First-principles data

Na$_6$OS$_2$ (P$\bar{3}$m1) by PBEsol → c$_{13}$ 23.67 GPa, c$_{33}$ 60.20 GPa, c$_{44}$ 25.55 GPa, Poisson's ratio (Hill) 0.232, polycrystalline longitudinal sound velocity 5.389 km s⁻¹, shear sound speed (polycrystalline) 3.182 km s⁻¹
Sr2CuSi (R3m) by r²SCAN+rVV10 → copper electric field gradient (V$_{zz}$) 8.27 ×10²¹ V/m², Cu-site field-gradient asymmetry parameter 0.00, absolute value of eQV_zz/h at the copper nucleus 44.0 MHz, highest NQR transition frequency for Cu 22.0 MHz, silicon electric field gradient (V$_{zz}$) -0.16 ×10²¹ V/m², Si-site field-gradient asymmetry parameter 0.00
CsCdAsSe3 (P21/c) by r²SCAN+rVV10 → average atomic basin volume of cesium from Bader analysis 39.6 Å3, average atomic basin volume of cadmium from Bader analysis 21.3 Å3, average atomic basin volume of arsenic from Bader analysis 22.4 Å3, average atomic basin volume of selenium from Bader analysis 36.9 Å3
amorphous Si79Al21 oxynitride with 60% N by r²SCAN+rVV10 (remark: a learned potential made the glass) → Cahill–Pohl κ$_{min}$ at 300 K 1.5 W/(m K), high-temperature limit of the Cahill-Pohl minimum thermal conductivity 2.1 W/(m K), longitudinal wave velocity 8.80 km s⁻¹, transverse speed of sound 5.11 km s⁻¹
W(110) bonded to ZnO(10$\bar{1}$0) (wurtzite structure) by r²SCAN+rVV10 → interfacial separation 1.98 angstrom
cubic TiCoSb(100) grown on chalcopyrite MgGeP$_2$(001) by r²SCAN+rVV10 with HSE06 band edges → valence band lineup (TiCoSb measured from MgGeP$_2$) 0.51 eV, conduction band lineup (TiCoSb measured from MgGeP$_2$) -0.17 eV
Rb$_2$LiAsF$_6$ (Fm$\bar{3}$m), under uniaxial strain of -3.6% in the [001] direction by r²SCAN+D3(BJ) → strain energy 3.736 meV per atom, uniaxial tensile stress (negative in compression) -2.213 GPa
LiAuP$_2$ (C2/m) by HSEsol → calculated minimum direct band gap 2.034 eV
TiNb2Te4Se2 (R3m) by r²SCAN+rVV10 → calculated band gap with SOC 0.00 eV
tetragonal Sr$_4$P$_2$O(001) grown on cubic BaSnO$_3$(100) by r²SCAN+rVV10 with HSE06 band edges → valence band lineup (Sr$_4$P$_2$O measured from BaSnO$_3$) 2.96 eV, conduction band lineup (Sr$_4$P$_2$O measured from BaSnO$_3$) 2.29 eV
Y$_3$Zn$_9$Al$_2$ (Immm) by r²SCAN → aluminum electric field gradient (V$_{zz}$) -1.55 ×10²¹ V/m², Al-site field-gradient asymmetry parameter 0.47, absolute value of eQV_zz/h at the aluminum nucleus 5.49 MHz, highest NQR transition frequency for Al 1.58 MHz
Zr$_5$Si$_2$Te(110) surface (I4/mcm), top layer a half-occupied layer of Zr, then Zr$_2$Te$_2$ and, on the other side, top layer a half-occupied layer of Zr, then Si by r²SCAN → avg. surface energy γ$_s$ 1.93 J/m², mean tensile surface stress averaged over in-plane directions 1.9 N/m
BaFeN3 (C2/m) by r²SCAN → DOS(E$_F$) 0.19 per eV per atom
RbYTe2 (P63/mmc) by r²SCAN+rVV10 → bulk modulus K 32 GPa
Y$_{12}$Co$_6$Ga (Im$\bar{3}$) by r²SCAN (remark: metallic, and in good metals electrons carry most of the heat) → Pugh's ratio B/G 1.67, v$_l$ 4.15 km s⁻¹, transverse elastic wave velocity v$_t$ 2.39 km s⁻¹, mean acoustic wave velocity 2.66 km s⁻¹, Debye temperature 275 K, minimum phonon thermal conductivity 0.60 W/(m K)
C$_{20}$H$_{12}$FeN$_8$Pt (P$\bar{1}$) by r²SCAN + SOC → undoped Seebeck coefficient at 900 K 828 μV/K
RaSr$_3$F$_8$ (Pm$\bar{3}$m) by r²SCAN → distance to the convex hull 29 meV per atom, cohesive energy 5.33 eV/atom, D$_{calc}$ 5.06 g/cc, energy of formation including the spin-orbit interaction -4.168 eV/atom
Zr$_{11}$Sb$_{18}$ (I$\bar{4}$2d) by r²SCAN → absorptive part of the interband relative permittivity at 3 eV 19, absorptive part of the interband relative permittivity at 5 eV 12
NaAgC$_2$ (P4/mmm) by LDA → atomic volume 17 Å3/atom
Ca2Ni2Sn (C2/c) by r²SCAN → calcium electric field gradient (V$_{zz}$) 2.62 ×10²¹ V/m², Ca-site field-gradient asymmetry parameter 0.76, absolute value of eQV_zz/h at the calcium nucleus 2.58 MHz, highest NQR transition frequency for Ca 0.519 MHz, nickel electric field gradient (V$_{zz}$) 1.20 ×10²¹ V/m², Ni-site field-gradient asymmetry parameter 0.27
LiIr (P$\bar{6}$m2) by PBEsol → a 2.637 angstrom, cell parameter along the c axis 4.364 angstrom, D$_{calc}$ 12.58 g/cc, average nearest-neighbor distance 2.637 angstrom; vs experiment: a = 2.649, c = 4.397 Å (diffraction)
YZnSn (P6$_3$/mmc) by r²SCAN → a 4.453 angstrom, cell parameter along the c axis 16.18 angstrom, D$_{calc}$ 6.526 g/cc, average nearest-neighbor distance 2.806 angstrom
WMo$_2$ (P4/nmm), at the lattice parameters of TaMo$_2$ by HISS → electronic density of states near the Fermi level (within about 0.2 eV) 0.409 states/eV per atom
R-3m GeSb2Te4(0001) on I-42d CuBSe2(110) by r²SCAN+rVV10 → work of separation (WoS) 0.262 J/m², shortest interatomic distance across the interface 3.48 angstrom, interfacial dipole shift 0.0472 eV